tetragonal AgIn4AlSe8 (P-42m); r²SCAN+rVV10 (remark: without LO-TO splitting); maximum zone-center phonon frequency (no LO-TO splitting) 362 1/cm
trigonal TaMoFe4 (P-3m1); EAM (force field) (remark: without LO-TO splitting); maximum zone-center phonon frequency (no LO-TO splitting) 427 1/cm
rhombohedral Cs3Rb2CuSbP (R3m); PET-OMat-S (machine-learned potential) (remark: without LO-TO splitting); maximum zone-center phonon frequency (no LO-TO splitting) 314 1/cm
orthorhombic BaGa2Se2Te2 (Cccm); DFT (PBEsol) (remark: without LO-TO splitting); maximum zone-center phonon frequency (no LO-TO splitting) 258 1/cm
Ge4PbC3 (P3m1), on the lattice of Ge4SnC3; DFT-LDA (remark: without LO-TO splitting); maximum zone-center phonon frequency (no LO-TO splitting) 876 1/cm
monoclinic LuSbI6 (C2); r²SCAN+D3(BJ) (remark: without LO-TO splitting); maximum zone-center phonon frequency (no LO-TO splitting) 161 1/cm
trigonal In2Al4N3As3 (P3m1), constrained to the Ga2Al4N3As3 lattice; DFT (PBEsol) (remark: without LO-TO splitting); maximum zone-center phonon frequency (no LO-TO splitting) 760 1/cm
tetragonal ScTiCu4GeAl (P4/mmm); PET-OMAD-S (machine-learned potential) (remark: without LO-TO splitting); maximum zone-center phonon frequency (no LO-TO splitting) 311 1/cm
monoclinic NH5VSe2O7 (P21/m); r²SCAN+U (remark: has imaginary modes; without LO-TO splitting); maximum zone-center phonon frequency (no LO-TO splitting) 3442 1/cm
InGa3Te2S2 (P3m1), at 6 GPa; vdW-DF3-opt1 (remark: without LO-TO splitting); maximum zone-center phonon frequency (no LO-TO splitting) 326 1/cm
monoclinic C5H5ClIAs (P21/m); HSE06+D3(BJ) (remark: without LO-TO splitting); maximum zone-center phonon frequency (no LO-TO splitting) 3216 1/cm
monoclinic RbCr(C2O4)2·2H2O (C2/m); r²SCAN+U (remark: without LO-TO splitting); maximum zone-center phonon frequency (no LO-TO splitting) 3206 1/cm
trigonal Ga3AlN2P2 (P3m1); PET-OMat-S (machine-learned potential) (remark: without LO-TO splitting); maximum zone-center phonon frequency (no LO-TO splitting) 574 1/cm
Ti3ZnC (Pm-3m); SG4 (remark: without LO-TO splitting); maximum zone-center phonon frequency (no LO-TO splitting) 727 1/cm
In5As3SO2 (Pmm2); r2SCAN meta-GGA (remark: without LO-TO splitting); maximum zone-center phonon frequency (no LO-TO splitting) 509 1/cm
trigonal ZnBi2 (P-3m1); DFT (PBEsol) (remark: without LO-TO splitting); maximum zone-center phonon frequency (no LO-TO splitting) 134 1/cm
hexagonal PbTe (P63/mmc); WC (remark: without LO-TO splitting); maximum zone-center phonon frequency (no LO-TO splitting) 107 1/cm; vs lab value: PbTe (rocksalt, Fm-3m): highest zone-centre phonon = 31.46 cm⁻¹ (296 K, inelastic neutron scattering)
EuZn2As2 (P-3m1); r2SCAN meta-GGA (remark: without LO-TO splitting); maximum zone-center phonon frequency (no LO-TO splitting) 197 1/cm
Mg2ZnWN4 (I-42m); r2SCAN meta-GGA (remark: without LO-TO splitting); maximum zone-center phonon frequency (no LO-TO splitting) 903 1/cm
trigonal Al2PAs (P-3m1); GFN1-xTB (tight binding) (remark: without LO-TO splitting); maximum zone-center phonon frequency (no LO-TO splitting) 280 1/cm
monoclinic SnVF4 (C2/c); r²SCAN+U (remark: has imaginary modes; without LO-TO splitting); maximum zone-center phonon frequency (no LO-TO splitting) 426 1/cm
trigonal InGa5P3Sb3 (P3m1); PET-OMat-S (machine-learned potential) (remark: without LO-TO splitting); maximum zone-center phonon frequency (no LO-TO splitting) 330 1/cm
tetragonal CoAg5 (P4/mmm); r2SCAN meta-GGA (remark: without LO-TO splitting); maximum zone-center phonon frequency (no LO-TO splitting) 199 1/cm
Y2NiMnO6 (C2/m); r²SCAN+U (remark: has imaginary modes; without LO-TO splitting); maximum zone-center phonon frequency (no LO-TO splitting) 685 1/cm
orthorhombic CBrN (Pmmn), pressure: 2 GPa; r²SCAN+D3(BJ) (remark: without LO-TO splitting); maximum zone-center phonon frequency (no LO-TO splitting) 2250 1/cm; vs lab value: CBrN (Pmmn) at ambient pressure: highest zone-centre phonon = 2190 cm⁻¹ (polycrystal, 78 K, Raman)
rhombohedral La6HfO12 (R-3); r2SCAN meta-GGA (remark: has imaginary modes; without LO-TO splitting); maximum zone-center phonon frequency (no LO-TO splitting) 616 1/cm
monoclinic CdZn3S3Se (Cm); N12 (remark: without LO-TO splitting); maximum zone-center phonon frequency (no LO-TO splitting) 318 1/cm
orthorhombic SnGeS2 (Pmc21); r²SCANh (remark: without LO-TO splitting); maximum zone-center phonon frequency (no LO-TO splitting) 329 1/cm
CsPuTeO6 (Imma); r2SCAN meta-GGA (remark: without LO-TO splitting); maximum zone-center phonon frequency (no LO-TO splitting) 790 1/cm
trigonal Si5C (P3m1), pressure: 4 GPa; MACE-MPA-0 (machine-learned potential) (remark: without LO-TO splitting); maximum zone-center phonon frequency (no LO-TO splitting) 665 1/cm
W2TiSiC4 (P3m1), +2% biaxial strain in the (0001) plane; r2SCAN meta-GGA (remark: without LO-TO splitting); maximum zone-center phonon frequency (no LO-TO splitting) 687 1/cm
cubic CdPd2Zn (Fm-3m); HSE06 hybrid DFT (remark: without LO-TO splitting); maximum zone-center phonon frequency (no LO-TO splitting) 176 1/cm